At the r2SCAN+rVV10 with HSE06 band edges level, the cubic LaAlO3 (110)/MnTiO3 (10-14) interface shows a valence offset (film less substrate) of -1.22 eV and a conduction offset (film less substrate) of 0.30 eV. According to HSE, Lu3ScO6 (R-3) has an electronic permittivity of 3.68, a refractive index of 1.92, a birefringence of 0.019, a reflectance below the gap of 0.099 and an electronic polarisability of 15.1 Å³ per formula unit. According to r²SCAN, VRhAs (P-62m) has an electrons per atom (filled shells, As 4p) of 3.7 and a band centre from the Fermi level (filled shells, As 4p) of -4.96 eV. According to GGA-PBEsol, the Se_{O} defect (4-fold site) in A-type La2O3 (substitution level 1/27) has a computed widest gap near the Fermi level of 3.162 eV and a computed gap between filled and empty levels of 3.162 eV. When undoped La2O3 (P-3m1) is measured, the band gap is 5.4 eV (single crystal, optical absorption edge). According to r²SCAN, CeVAsO (P4/nmm) has a mean Bader charge (Ce) of 2.01 e, a mean Bader charge (V) of 0.81 e, a mean Bader charge (As) of -1.53 e and a mean Bader charge (O) of -1.28 e. At the r²SCAN level, Sc2AlGe2 (P4/mbm) shows a states at the Fermi level of 0.36 per eV per atom. At the r²SCAN level, Sc15VRu8Pt8 (F-43m) (spin-unpolarized) shows a computed band gap of 0.0 eV. At the r2SCAN+U level, TlCoGaF6 (C2) shows a hole mass (at 10° from [10−1]) of 15 m_e and a hole mass (along b) of 50 m_e. According to r²SCAN, SnTaO3 (C2) (calculated at 600 K) has a lattice thermal conductivity within one 100 nm grain (a) of 1.8 W/(m K), a lattice thermal conductivity within one 100 nm grain (b) of 1.7 W/(m K) and a lattice thermal conductivity within one 100 nm grain (c) of 1.1 W/(m K). According to r²SCAN, ScNb5 (Cmmm) has a resistivity times mean free path along worst axis of 12.3 ×10⁻¹⁶ Ω m². According to r²SCAN, ScZr2InN (P4/mmm) (remark: metallic, and in good metals electrons carry most of the heat) has a bulk over shear modulus of 3.43, a longitudinal sound speed of 5.37 km/s, a transverse sound speed of 2.46 km/s, a mean sound speed of 2.77 km/s, a Debye temperature of 315 K and a minimum lattice thermal conductivity of 0.83 W/(m K). According to r2SCAN+rVV10 shifted to the HSE06 gap, C18H15BrNO3P (P-1) has an onset of direct absorption at 1 per μm of 4.79 eV, a computed onset above band gap of 0.04 eV, an onset of direct absorption at 10 per μm of 4.95 eV, a direct absorption at 589 nm of 0.00 per μm and an efficiency of an ideal solar cell 0.5 μm thick by direct absorption of 0.0 %. At the r2SCAN+rVV10 level, PuBr2Cl4 (C2/m) shows an other spins edge below the valence band top of 0.03 eV and an other spins edge above the conduction band bottom of 1.22 eV. According to r2SCAN+rVV10 with HSE06 band edges, the In_{Sb} defect in InSbS3 (Pnma) (at the allowed chemical potentials that minimize its formation energy) has a formation energy with Fermi level in mid gap of 0.72 eV. At the r²SCAN level, the (001) surface of FeSbS (P21/c) (ending in Sb over S, from the bulk band edges) shows a surface ionization energy of 4.8 eV. At the HSE level, Li2CaPbBr6 (R3) shows a volume of 29 Å³ per atom. At the r2SCAN with spin–orbit coupling level, positive charge carriers (holes) in TmBi2O4I (P4/mmm) shows a Seebeck coefficient at 300 K (doping 1e+18 per cm³) of 611 μV/K, a Seebeck coefficient at 300 K (doping 1e+19 per cm³) of 412 μV/K, a Seebeck coefficient at 300 K (doping 1e+20 per cm³) of 215 μV/K and a Seebeck coefficient at 300 K (doping 1e+21 per cm³) of 52 μV/K. At the r2SCAN+rVV10 level, (SF3)(BF4) (Pnma) shows a mean electron mass of 7.50 electron masses. According to r2SCAN+U, CsMnCl3·2H2O (Pcca) has a distance to the next valence band of its spin of 0.00 eV. According to r2SCAN+rVV10 with HSE06 band edges, Au (110) on top of BiScO3 (010) (remark: this method failed a lab check: a barrier's change between two metals on one substrate) has an electron barrier of 1.25 eV and a hole barrier of 2.34 eV. At the GGA-PBEsol level, ordered Na2Se0.25S0.75 (Pm-3m) (remark: doubtful) shows a hole mass (harmonic mean over directions) of 0.881 m_e. According to r2SCAN+U, AgCu2RuF8 (P-1) has an electrons per atom (filled shells, Ag 4d) of 9.9, a band centre from the valence band top (filled shells, Ag 4d) of -1.36 eV, an electrons per atom (filled shells, Cu 3d) of 9.2, a band centre from the valence band top (filled shells, Cu 3d) of -4.49 eV, an electrons per atom (filled shells, Ru 4d) of 5.9 and a band centre from the valence band top (filled shells, Ru 4d) of -2.54 eV. At the r2SCAN with spin–orbit coupling level, BaPd(SO4)2 (C2/m) (remark: The undoped crystal's own electrons and holes change the coefficient by 10 μV/K or more up to 10¹⁸ per cm³ at 900 K, and the second set's often at heavier doping and lower temperature too. Those values hang on the gap, and on giving electrons and holes the same relaxation time. r2SCAN usually makes a gap too narrow. HSE06 gives these bands a gap of 3.32 eV; The holes are so heavy that they may hop rather than move in bands, which the calculation assumes) shows a undoped conductivity over relaxation time (best conducting, 900 K) of 0.0031 ×10¹⁸ per Ω m s, a undoped conductivity over relaxation time (second, 900 K) of 2.3e-05 ×10¹⁸ per Ω m s and a undoped conductivity over relaxation time (third, 900 K) of 4.3e-06 ×10¹⁸ per Ω m s. According to r²SCAN, ordered Ta0.5Nb0.5Au3Zn2 (P4/mmm) (under an applied pressure of 15 GPa) has a lattice constant a of 2.888 Å, a lattice constant c of 43.21 Å, a density of 15.82 g/cm³, a mean distance to the nearest neighbour of 2.695 Å, a shortest distance from Au to its first shell of neighbours of 2.664 Å and a longest distance from Au to its first shell of neighbours of 2.888 Å.